Simulation summary

Within revTPSS, Ta4VC5 (I4/m) is found to have a formation energy per atom of -0.65 eV atom⁻¹.
Within r2SCAN+rVV10, P2/c ZnWO4(010) on Fm-3m SrTe(100) is found to have a work per unit area to separate the interface into two free surfaces of 0.93 J/m2, a minimum interfacial distance of 2.65 Å and an interface dipole Δ of 0.43 eV.
Sb2S3 (antimony trisulfide) (C2/m) was studied in r2SCAN+rVV10 and r2SCAN, where its average longitudinal optical (LO) phonon energy equals 25 meV.
A random solid solution of PbTeS (S content 51.4%) (Fm-3m) was studied in HSE, where its calculated band gap bowing parameter equals -0.15 eV.
Within HSE, interstitial C next to interstitial C in C (Fd-3m) is found to have a net spin moment at charge +1 of 1 μ_B, a net spin moment at charge 0 of 0 μ_B and a net spin moment at charge -1 of 1 μ_B.
Within r²SCAN, Y2ZnAl (Imm2) is found to have a density of states N(E) averaged over approximately EF ± 0.2 eV of 0.754 states/eV per atom, an average Fermi velocity of 3.023 10⁵ m/s, a direction-averaged Drude plasma frequency of 3.145 eV, a ρ0λ averaged over transport directions of 19.79 10⁻¹⁶ Ω m² and a ΔE relative to Fm-3m of 77.73 meV atom⁻¹.
potassium nitrate phase II was studied in r2SCAN shifted to the HSE06 gap, where its direct absorption onset at α = 1 μm⁻¹ equals 6.83 eV, its calculated optical absorption onset relative to Eg equals 1.83 eV, its direct absorption onset at α = 10 μm⁻¹ equals 6.89 eV, its α_direct at λ = 589 nm equals 0.00 per μm and its ideal solar cell efficiency η (thickness L = 0.5 μm, direct absorption) equals 0.0 %.
zircon-type LuVO4 (I41/amd) was studied in r²SCAN, where its volume equals 12.8 A^3/atom. Measurements on LuVO4 (I41/amd) find a volume of 12.80 Å³/atom (298 K, diffraction).
Ti11Co4Pd9 (Cmmm) was studied in r²SCAN, where its Co local moment equals 0.33 μ_B.
FeSiB (Cmcm) was studied in r²SCAN, where its K0 equals 165 GPa.
Within r²SCAN, HfMo3Fe8 (P3m1) is found to have a calculated SOC-corrected band gap of 0.00 eV.
The (001) surface of Li2Nd2Ge3 (Cmcm) (ending in LiGe over Nd2Ge) was studied in r²SCAN, where its direction-averaged surface stress (tensile positive) equals 1.9 N/m.
V6Mn5Fe (Immm) was studied in r2SCAN with spin–orbit coupling, where its MAE per unit volume equals 0.023 MJ/m³, its magnetic anisotropy ΔE equals 0.0019 meV per magnetic atom and its spin magnetization equals 0.14 T.
Au7Al (P-1) was studied in r2SCAN+SOC, where its density of states N(E) averaged over approximately EF ± 0.2 eV equals 0.273 states/eV per atom.
Within r²SCAN, In2MoO6 (P42/mnm) is found to have an avg. on-site spring constant k of In of 252 N/m, an avg. on-site spring constant k of Mo of 472 N/m and an avg. on-site spring constant k of O of 201 N/m.
Within r2SCAN+rVV10, BiScSe3 (P21/m) is found to have a magnitude of e²qQ/h at the Sc site of 3.04 MHz and a highest NQR transition frequency for Sc of 0.607 MHz.